When CdI2-type SiS2 is calculated with vdW-DF2 (remark: doubtful), the hole effective mass (harmonic mean over directions) is 1.202 m_e.
We ran r²SCAN on tetragonal Sr2Ag3AlGe4 (P-4m2) and found that its Sr-4d N(EF) per eV per Sr atom is 0.20, its Ag-4d N(EF) per eV per Ag atom is 0.077, its Al-3p N(EF) per eV per Al atom is 0.052, its Ge-4s N(EF) per eV per Ge atom is 0.037 and its Ge-4p N(EF) per eV per Ge atom is 0.39.
When BaPdBiSb (Cmcm) is calculated with r²SCAN+rVV10, the ε″ (interband, 3 eV) is 9.0 and the ε″ (interband, 5 eV) is 7.3.
We ran r²SCAN+rVV10 on monoclinic K2TiOSe2 (C2/m) and found that its mean Bader charge on potassium atoms is 0.82 e, its mean Bader charge on titanium atoms is 1.91 e, its mean Bader charge on oxygen atoms is -1.17 e and its mean Bader charge on selenium atoms is -1.19 e.
We ran r²SCAN on monoclinic Zr3Zn4In2 (C2/m) and found that its ε1 at 633 nm is 3.2 and its imaginary part of the dielectric constant at a wavelength of 633 nm is 18.
When orthorhombic BaLaAg4 (Pmmm) is calculated with r²SCAN, the volume per atom is 26.9 A^3/atom.
We ran GGA-PBEsol on monoclinic ordered Al0.75Ga0.25P0.25As0.75 (Cm) and found that its volumetric mass density is 3.797 g/cm³, its average distance from each atom to its closest neighbor is 2.413 Å, its lattice parameter a is 13.19 Å, its b-axis lattice constant is 3.976 Å, its c-axis lattice parameter is 6.886 Å and its conventional unit cell angle β is 100.1 degrees.
We ran r²SCAN+rVV10 with HSE06 band edges on V_Al in orthorhombic ordered In0.2Al0.8Sb (Imm2) (site 4d at 0 0.4 1.0, in the growth that favours it most) (remark: further charges may be stable) and found that its formation energy in the +1 charge state with the Fermi level at the valence band maximum is 1.70 eV, its formation energy in the 0 charge state with the Fermi level at the valence band maximum is 2.30 eV, its formation energy in the -1 charge state with the Fermi level at the valence band maximum is 2.85 eV, its formation energy in the -2 charge state with the Fermi level at the valence band maximum is 3.49 eV and its formation energy in the -3 charge state with the Fermi level at the valence band maximum is 4.18 eV.
When monoclinic Na2Ti2O5 (C2/m) is calculated with GGA-PBEsol, the volume per atom is 13.5 A^3/atom.
We ran r²SCAN shifted to the HSE06 gap on tetragonal BiCuOSe (P4/nmm) and found that its refractive index in the long-wavelength limit is 3.32, its ε_inf is 11.0, its refractive index n (λ = 589 nm) is 4.22, its Δn (long-wavelength limit) is 0.151, its birefringence (λ = 589 nm) is 0.065 and its direct absorption edge (α = 1 μm⁻¹) is 1.27 eV.
We ran r²SCAN+U on cubic Ba2FeSbO6 (Fm-3m) and found that its formation energy relative to the convex hull is 0.0 meV atom⁻¹, its volumetric mass density is 6.82 g/cm³ and its formation energy E_f calculated with spin–orbit coupling (SOC) is -2.428 eV per atom.
When Ca2HgSi (Fm-3m) is calculated with MACE-MPA-0 (machine-learned potential), the lowest Γ-point phonon frequency excluding acoustic modes (imaginary reported as negative) is 90.31 cm-1.
We ran r²SCAN on orthorhombic MnSn2 (Fddd) and found that its Mn-3d N(EF) per eV per Mn atom is 0.68, its Sn-5s N(EF) per eV per Sn atom is 0.039 and its Sn-5p N(EF) per eV per Sn atom is 0.29.
We ran SevenNet-l3i5 (machine-learned potential) on orthorhombic CsTaO3 (Cmmm) and found that its E_f is -2.45 eV per atom.
We ran HSE06 on Li on Zn's site next to N on O's site in InGaZnO4 (P2/m) (an ordered alloy) and found that its complex binding energy (Fermi energy at mid-gap, energy released on pairing) is 0.04 eV, its complex binding energy (Fermi energy at the conduction band edge, energy released on pairing) is -0.70 eV and its complex binding energy (neutral defects, energy released on pairing) is 0.43 eV.
We ran r²SCAN on rhombohedral KCrSe2 (R3m) and found that its saturation magnetic polarisation Js is 0.37 T. In the lab, KCrSe2 (R-3m) shows a saturation moment per atom of 0.6825 μB (in a saturating field, 2 K, vibrating-sample magnetometry).
We ran GGA-PBEsol on cubic Au2In (Fd-3m) and found that its lowest Γ-point phonon frequency excluding acoustic modes (imaginary reported as negative) is -58.02 cm-1.
When tetragonal Ta4Ru (I4/m) is calculated with HSE06, the volume per atom is 17.0 A^3/atom.
We ran r²SCAN on NdAsO4 (P21/c) and found that its elastic constant C46 is -8.9 GPa.
We ran r²SCAN + SOC on n-type carriers in tetragonal Ba3Si4 (P42/mnm) (remark: The undoped crystal's own electrons and holes change the coefficient by 10 μV/K or more up to 10¹⁹ per cm³ at 300 K, up to 10²⁰ at 600 K and up to 10²⁰ at 900 K, and the second set's often at heavier doping and lower temperature too. Those values hang on the gap, and on giving electrons and holes the same relaxation time. r2SCAN usually makes a gap too narrow. HSE06 gives these bands a gap of 0.33 eV) and found that its maximum PF/τ at 300 K with a Seebeck coefficient of at least 100 μV/K in magnitude is 3.4 ×10¹⁰ W/(m K² s).
When orthorhombic CoPdGe (Cmcm) (double counting: fixed, kelvin: 600) is calculated with PBEsol+DMFT at 600 K with a fixed double counting, paramagnetic, the gap in the paramagnetic DMFT spectral function is 0.0 eV, the ratio of the DMFT effective mass to the band mass is 2.30, the Sommerfeld coefficient γ per formula unit from DMFT is 22.0 mJ/(mol K²), the maximum persistent local moment μ_loc (one Cartesian component, paramagnetic DMFT) is 0.70 μ_B and the maximum instantaneous local moment along a single axis (DMFT) is 1.53 μ_B.
When orthorhombic AgSnTeS4 (Imma) is calculated with r²SCAN, the bandgap calculated with spin–orbit coupling (SOC) is 0.00 eV.
When Ba3CaZn4Sn4 (C2/m) is calculated with GGA-PBEsol, the E_f is -0.52 eV per atom.
We ran r²SCAN+U+rVV10 on Mn3FeO8 (R-3m) and found that its conduction-band effective mass is 1.40 m_e.